- TiPdGe (F-43m): rSCAN lowest optical phonon at the zone centre (negative if imaginary) 204.5 cm⁻¹
- LiH5TeO6 (P1): r2SCAN+rVV10 density 3.42 g/cm³, cohesive energy 3.75 eV/atom
- digold sulfide (Pbcm): DD-r2SCANH with spin-orbit coupling calculated band gap 2.12 eV
- AuAg2Sn (P3m1): SevenNet-0 (machine-learned potential) volume 20.3 Å³ per atom
- Tl3NbTe4 (P63): HSE06 calculated least direct gap 2.01 eV
- YGaN2 (P3m1), (0001) in-plane biaxial strain of -3%: GLLB-SC hole mass (harmonic mean over directions) 2.123 m_e
- Zr2N2Po (P63/mmc): r2SCAN+rVV10 density 8.07 g/cm³, cohesive energy 6.37 eV/atom, states at Fermi level 0.17 per eV per atom
- Cs3Zn2CoF9 (R-3m): r2SCAN+U calculated band gap 3.64 eV
- Pd2PtTl3 (Cccm): r2SCAN volume 21.7 Å³ per atom
- Pa4N6S (R-3m): r2SCAN formation energy -2.01 eV per atom
- rock-salt CaO (Fm-3m), +1.6% uniaxial strain along [111]: rigid-ion Morse (force field) volume 13.7 Å³ per atom; vs expt.: unstrained CaO (Fm-3m): volume 13.97 Å³/atom (293 K, diffraction)
- KCrThS4 (I4mm): HSE06 calculated least direct gap 1.62 eV